Simulation summary

Task: estimate the r2SCAN result for Lu2B [P-3m1].
Answer: largest atomic moment 0.06 μB, magnetisation 0.00 T, size of the spin polarisation at Fermi level 0.0 % and lead of parallel spins over the best other order -10 meV per magnetic atom

Q: What does r2SCAN+U give for MnRbCl4 [Cm]?
A: The largest atomic moment is 3.78 μB, the magnetisation is 0.26 T and the lead of parallel spins over the best other order is 1.6 meV per magnetic atom.

Q: What does r2SCAN+U give for K2FeO3 [Cmcm] (remark: the magnetic order is undecided)?
A: The largest atomic moment is 3.13 μB, the magnetisation is 0.00 T and the lead of parallel spins over the best other order is -1 meV per magnetic atom.

Q: What does r2SCAN give for CrRbSe2 [R-3m]?
A: The largest atomic moment is 3.02 μB, the magnetisation is 0.35 T and the lead of parallel spins over the best other order is 0.0 meV per magnetic atom.

Measurements on AlNiFe2 (inverse Heusler, Hg2CuTi type, F-43m) find a saturation moment per atom of 1.115 μB (SQUID magnetometry).
Task: estimate the r2SCAN result for AlNiFe2 [P4_2/mmc].
Answer: largest atomic moment 2.90 μB, magnetisation 1.36 T, size of the spin polarisation at Fermi level 48 % and lead of parallel spins over the best other order 114 meV per magnetic atom

Q: What does r2SCAN give for CsFeZrTe3 [Cmcm]?
A: The largest atomic moment is 3.10 μB, the magnetisation is 0.00 T, the size of the spin polarisation at Fermi level is 0.0 % and the lead of parallel spins over the best other order is -22.1 meV per magnetic atom.

Task: estimate the r2SCAN result for Fe2SiS4 [Fd-3m] (remark: the magnetic order is undecided).
Answer: largest atomic moment 3.38 μB and magnetisation 0.00 T

Q: What does PBE give for FeTeCl7 [R3m]?
A: The largest atomic moment is 3.57 μB, the magnetisation is 0.00 T and the lead of parallel spins over the best other order is -3 meV per magnetic atom.